Computed values

We ran HSE06 on Ag2SO3 (space group P21/c) and found that its high-frequency dielectric constant is 3.82, its optical refractive index is 1.96, its birefringence Δn is 0.098, its R (below Eg) is 0.104 and its electronic polarisability is 10.2 Å³ per formula unit.
When α-LiIO3 is calculated with HSE06, the high-frequency dielectric constant is 3.29, the optical refractive index is 1.81, the birefringence Δn is 0.134, the R (below Eg) is 0.084 and the electronic polarisability is 6.90 Å³ per formula unit. Experimentally, it has an electronic permittivity of 3.06 (along c, measured optical dielectric tensor), a refractive index of 1.883 (hexagonal, at 633 nm) and a size of the birefringence of 0.15 (α, single crystal, approximate, no - ne).
When half-Heusler ScNiBi is calculated with HSE06, the high-frequency dielectric constant is 17.9, the optical refractive index is 4.23, the birefringence Δn is 0.000, the R (below Eg) is 0.382 and the electronic polarisability is 12.1 Å³ per formula unit.
When AgScW2O8 (space group C2/c, no. 15) is calculated with HSE06, the high-frequency dielectric constant is 4.65, the optical refractive index is 2.16, the birefringence Δn is 0.126, the R (below Eg) is 0.134 and the electronic polarisability is 19.4 Å³ per formula unit.
We ran HSE06 on MgHgS2 (space group R3m, no. 160) and found that its high-frequency dielectric constant is 5.37, its optical refractive index is 2.32, its birefringence Δn is 0.071, its R (below Eg) is 0.158 and its electronic polarisability is 13.8 Å³ per formula unit.
We ran HSE06 on Ag3Bi3TiS8 (space group R-3m, no. 166) and found that its high-frequency dielectric constant is 12.9, its optical refractive index is 3.59, its birefringence Δn is 0.900, its R (below Eg) is 0.318 and its electronic polarisability is 65.3 Å³ per formula unit.
We ran PBEsol+U on Sr2Cu3O4Cl2 (space group I4/mmm) and found that its high-frequency dielectric constant is 4.93, its ionic dielectric constant ε_ion is 5.68, its optical refractive index is 2.22, its birefringence Δn is 0.570, its R (below Eg) is 0.143 and its electronic polarisability is 25.0 Å³ per formula unit.
We ran r²SCAN on Sr3P2O2S6 (space group P-3m1, no. 164) (remark: has imaginary modes) and found that its high-frequency dielectric constant is 4.03, its optical refractive index is 2.01, its birefringence Δn is 0.143, its R (below Eg) is 0.112, its electronic polarisability is 35.3 Å³ per formula unit and its highest polar longitudinal optical phonon frequency is 1146 cm⁻¹.
When ordered Hf0.25Ti0.75O2 (space group Ia-3, no. 206) is calculated with HSE06, the high-frequency dielectric constant is 6.04, the lowest optical phonon frequency at Γ is -131 cm⁻¹ and the highest zone-centre phonon wavenumber with the longitudinal-optical (LO) correction is 783 cm⁻¹.
When NaGdTi2O6 (space group Pmc21, no. 26) is calculated with HSE06, on the structure from r2SCAN+U, the high-frequency dielectric constant is 4.93.
When BaAg2GeSe2S2 (space group C2, no. 5) is calculated with r2SCAN and r2SCAN+rVV10, the high-frequency dielectric constant is 6.55, the ionic dielectric constant ε_ion is 5.19, the optical refractive index is 2.56, the birefringence Δn is 0.231, the R (below Eg) is 0.192 and the electronic polarisability is 30.7 Å³ per formula unit.
When TbB3O6 (space group C2/c, no. 15) is calculated with r²SCAN, the high-frequency dielectric constant is 3.15, the ionic dielectric constant ε_ion is 5.63, the optical refractive index is 1.77, the birefringence Δn is 0.082, the R (below Eg) is 0.078 and the electronic polarisability is 9.55 Å³ per formula unit.